Computed values

Compound  Space group  Method  Result  lab value
BaFeB  P4/nmm  r2SCAN+rVV10  formation energy relative to the convex hull 193 meV/atom; cohesive energy (E_coh) 4.52 eV/atom; DOS at the Fermi level 0.61 per eV per atom; γ_band 4.35 mJ/(mol K²); density ρ 5.11 g/cm^3  -
CuNZr2  Cmcm, no. 63  r2SCAN meta-GGA  formation energy relative to the convex hull 36 meV/atom; cohesive energy (E_coh) 6.08 eV/atom; DOS at the Fermi level 0.34 per eV per atom; γ_band 3.20 mJ/(mol K²); density ρ 7.22 g/cm^3  -
CaYNi4In2  Pmm2  r2SCAN meta-GGA  formation energy relative to the convex hull 48 meV/atom; cohesive energy (E_coh) 4.08 eV/atom; DOS at the Fermi level 0.70 per eV per atom; γ_band 13.20 mJ/(mol K²); density ρ 6.94 g/cm^3  -
L12 Pd3Ti  -  r2SCAN meta-GGA  formation energy relative to the convex hull 9 meV/atom; cohesive energy (E_coh) 4.90 eV/atom; DOS at the Fermi level 0.30 per eV per atom; γ_band 2.88 mJ/(mol K²); density ρ 10.33 g/cm^3  -
La2Ir2AsPO2  P4mm  r2SCAN meta-GGA  formation energy relative to the convex hull 0.0 meV/atom; cohesive energy (E_coh) 6.38 eV/atom; DOS at the Fermi level 0.28 per eV per atom; γ_band 5.20 mJ/(mol K²); density ρ 9.34 g/cm^3; formation energy with SOC -2.110 eV/atom  -
BiCaFeLaO6  Pc, no. 7  r2SCAN meta-GGA  formation energy relative to the convex hull 93 meV/atom; cohesive energy (E_coh) 5.32 eV/atom; DOS at the Fermi level 0.07 per eV per atom; γ_band 1.6 mJ/(mol K²); density ρ 6.71 g/cm^3; formation energy with SOC -2.276 eV/atom  -
niobium diselenide (NbSe2)  P-6m2, no. 187  r2SCAN+rVV10  formation energy relative to the convex hull 30 meV/atom; cohesive energy (E_coh) 5.04 eV/atom; DOS at the Fermi level 0.28 per eV per atom; γ_band 2.01 mJ/(mol K²); density ρ 5.68 g/cm^3  NbSe2 (P63/mmc): Sommerfeld coefficient = 19.08 mJ/(mol K²) (from 0.6 to 10 K, by relaxation calorimetry, on a single crystal); NbSe2 (hexagonal, P63/mmc): density = 6.3 g/cm³ (298 K)
Sc4MgZnGa2  R-3m  r2SCAN meta-GGA  formation energy relative to the convex hull 27 meV/atom; cohesive energy (E_coh) 3.60 eV/atom; DOS at the Fermi level 0.65 per eV per atom; γ_band 12.24 mJ/(mol K²); density ρ 4.40 g/cm^3  -
InOSc3  Cm, no. 8  r2SCAN meta-GGA  formation energy relative to the convex hull 90 meV/atom; cohesive energy (E_coh) 4.99 eV/atom; DOS at the Fermi level 0.52 per eV per atom; γ_band 6.10 mJ/(mol K²); density ρ 4.64 g/cm^3  -
OsSi3Th  I4mm, no. 107  r2SCAN meta-GGA  formation energy relative to the convex hull 0.0 meV/atom; cohesive energy (E_coh) 6.30 eV/atom; DOS at the Fermi level 0.29 per eV per atom; γ_band 3.45 mJ/(mol K²); density ρ 9.39 g/cm^3; formation energy with SOC -0.687 eV/atom  -
Co4Ir3  P-1, no. 2  r2SCAN meta-GGA  formation energy relative to the convex hull 78 meV/atom; cohesive energy (E_coh) 5.68 eV/atom; DOS at the Fermi level 0.93 per eV per atom; γ_band 15.26 mJ/(mol K²); density ρ 15.17 g/cm^3; formation energy with SOC 0.074 eV/atom  -
AgTaZr2  Pmmm, no. 47  r2SCAN meta-GGA  formation energy relative to the convex hull 94 meV/atom; cohesive energy (E_coh) 5.53 eV/atom; DOS at the Fermi level 0.80 per eV per atom; γ_band 7.56 mJ/(mol K²); density ρ 9.59 g/cm^3; formation energy with SOC 0.017 eV/atom  -